Calculated properties

| compound | space group | functional | lattice constant a [Å] | lattice constant c [Å] | experiment |
|---|---|---|---|---|---|
| lanthanum copper oxytelluride | P4/nmm, no. 129 | r2SCAN+D3 | 4.159 | 9.273 | a = 4.178 Å (single crystal, 153 K, single-crystal X-ray diffraction) |